Computed values

Q: What does TASK give for orthorhombic Cd₂MgS₂Se (Imm2)?
A: The orientationally averaged effective hole mass (harmonic average) is 0.545 m_0.

Task: estimate the hybrid DFT (HSE06) result for ilmenite-type NaNbO3 (R-3).
Answer: theoretical E_g^dir 5.66 eV
Experimentally, NaNbO3 (Pbcm) has a smallest direct gap of 4.45 eV (295 K, spectroscopic ellipsometry).